What is the electron affinity of selenium? It is 2.02 eV. In the gas phase, nickel has an electron affinity of 1.16 eV as a free atom. The electron affinity of vanadium is 0.53 eV. The measured electron affinity of niobium is 0.92 eV. Tables give the electron affinity of lanthanum as 0.56 eV. The element copper has an electron affinity of 1.24 eV.